Simulation summary

Pa2N3H (space group C2/m); r2SCAN; distance between the nearest protactinium and nitrogen atoms 2.23 Å; distance between the nearest protactinium and hydrogen atoms 2.40 Å
Rb2PtCl4F2 (space group I4/mmm); r2SCAN+rVV10; hull distance 43 meV atom⁻¹; E_coh per atom 3.45 eV/atom; density 4.20 g/cc; SOC-corrected formation energy -1.812 eV/atom
UNi2As2 (space group P4/nmm); r2SCAN; net magnetization 0.00 μ_B/atom
NaIrSe2 (space group R3m); HSE06; theoretical minimum direct band gap 1.766 eV
Rb3TlIn2O6 (space group C2/m), at 300 K; r2SCAN; phonon frequency at which cumulative κ_lat reaches 50% of the total 58 cm-1; phonon frequency at which cumulative κ_lat reaches 90% of the total 134 cm-1
YZn2 (space group P-62m); LDA (remark: doubtful: it includes the strain energy of another functional's geometry); E_form -0.36 eV/atom [expt.: YZn2 (Imma): formation enthalpy = -143.8 kJ/mol (powder, 298 K, zinc vapour pressure by dew point)]
Ca2RuSbO7 (space group Imma); HSE06; E_form -1.97 eV/atom
eta-carbide-type Ti3Zn3O; r2SCAN; density 6.38 g/cc; decomposition energy ΔEd (compound minus competing phases) -14 meV atom⁻¹; E_coh per atom 4.08 eV/atom; electronic density of states at the Fermi level N(EF) 0.63 per eV per atom